Calculated properties

CaFe2O4-type CaGa<sub>2</sub>O<sub>4</sub>
functional: r²SCAN
E<sub>f</sub>: -2.45 eV/atom

CsLiO<sub>2</sub>Cl [Cm, monoclinic]
functional: SevenNet-0 (machine-learned potential)
E<sub>f</sub>: -1.26 eV/atom

Ta-W-Ru compound TaW<sub>2</sub>Ru [Fm-3m, cubic]
functional: GGA-PBEsol
E<sub>f</sub>: 0.11 eV/atom

La-Cu-Au compound La<sub>3</sub>Cu<sub>3</sub>Au [Imm2, orthorhombic]
functional: r²SCAN
E<sub>f</sub>: -0.34 eV/atom

KInZrF<sub>6</sub> (potassium indium zirconium fluoride) [P-31c, trigonal]
functional: r²SCAN
E<sub>f</sub>: -3.32 eV/atom

Cd2Hg2SSeTe2 [Amm2]
functional: GGA-PBEsol
E<sub>f</sub>: -0.30 eV/atom

corundum-type Ti<sub>2</sub>O<sub>3</sub>
functional: vdW-DF2
E<sub>f</sub>: -3.20 eV/atom
experiment: formation enthalpy = -1521 kJ/mol (298 K, Kubaschewski thermochemical tables)

NdAsSe [Imm2, orthorhombic]
functional: r2SCAN+rVV10
E<sub>f</sub>: -1.71 eV/atom

Ca2Zn4AlGa3 [C222]
functional: HSE
E<sub>f</sub>: -0.31 eV/atom

CuHg2InS4 [I-42m]
functional: r²SCAN
E<sub>f</sub>: -0.42 eV/atom

CaPd<sub>5</sub>C<sub>3</sub> (calcium palladium carbide) [P-1, triclinic]
functional: r²SCAN
E<sub>f</sub>: -0.19 eV/atom

ordered HgSe<sub>0.125</sub>Te<sub>0.875</sub> [Pmm2, orthorhombic]
functional: LAK
remark: doubtful: it includes the strain energy of another functional's geometry
E<sub>f</sub>: -0.01 eV/atom

ZnSbAs [R3m, rhombohedral]
functional: rev-vdW-DF2
E<sub>f</sub>: 0.13 eV/atom

KUCuS3 [Cmcm]
functional: r²SCAN
E<sub>f</sub>: -1.52 eV/atom

Sr3O(CO4) [I4/mcm]
functional: r²SCAN
E<sub>f</sub>: -2.62 eV/atom

Zr<sub>5</sub>AuSb<sub>3</sub> (zirconium gold antimonide) [P6<sub>3</sub>/mcm, hexagonal]
functional: r²SCAN
E<sub>f</sub>: -0.83 eV/atom

ordered Al<sub>0.5</sub>In<sub>0.5</sub>P [Cm, monoclinic]
functional: r2SCAN-L
remark: doubtful: it includes the strain energy of another functional's geometry
E<sub>f</sub>: -0.52 eV/atom

Mo<sub>3</sub>Se<sub>3</sub>Te [R-3, rhombohedral], configurationally random alloy
functional: r²SCAN
E<sub>f</sub>: -0.52 eV/atom

W2MoSe3STe2 [P1], P1 order with 46% unlike pairs
functional: rev-vdW-DF2
E<sub>f</sub>: -0.47 eV/atom

ordered Ga<sub>0.6</sub>Al<sub>0.4</sub>N [I-4m2, tetragonal]
functional: LDA
E<sub>f</sub>: -1.19 eV/atom

SrPd(SeO<sub>3</sub>)<sub>2</sub> [C2/c, monoclinic]
functional: r²SCAN
E<sub>f</sub>: -1.39 eV/atom

BaNiRhP<sub>2</sub> (barium nickel rhodium phosphide) [I-4m2, tetragonal]
functional: HSE
E<sub>f</sub>: -0.92 eV/atom

GeBrCl [P-1]
functional: r2SCAN+rVV10
E<sub>f</sub>: -0.74 eV/atom

RbNaTlSb (rubidium sodium thallium antimonide) [R3m, rhombohedral]
functional: r2SCAN+rVV10
E<sub>f</sub>: -0.41 eV/atom

InGaAl2N4 [P3m1]
functional: GGA-PBEsol
E<sub>f</sub>: -0.80 eV/atom

Sc<sub>3</sub>Sb<sub>2</sub>S [P-3m1, trigonal]
functional: r²SCAN
E<sub>f</sub>: -1.40 eV/atom

LaZnGa [Imm2]
functional: LDA
remark: doubtful: it includes the strain energy of another functional's geometry
E<sub>f</sub>: -0.53 eV/atom

cubic TiO
functional: MACE-MPA-0 (machine-learned potential)
E<sub>f</sub>: -2.51 eV/atom
experiment: formation enthalpy = -519 kJ/mol, or -2.69 eV/atom (cubic, 298 K)

RbCrSe<sub>2</sub>O<sub>8</sub> [P-3, trigonal]
functional: r²SCAN
E<sub>f</sub>: -1.33 eV/atom

Ti-Fe-Zn compound Ti<sub>2</sub>FeZn<sub>2</sub> [I4/mmm, tetragonal]
functional: r²SCAN
E<sub>f</sub>: -0.17 eV/atom

Pb<sub>2</sub>Cu(AsO<sub>4</sub>)<sub>2</sub> [C2/m, monoclinic]
functional: r2SCAN+U
E<sub>f</sub>: -1.41 eV/atom

Ti-Nb-Mo compound TiNb<sub>2</sub>Mo<sub>3</sub> [Cmmm, orthorhombic]
functional: HSE
E<sub>f</sub>: -0.08 eV/atom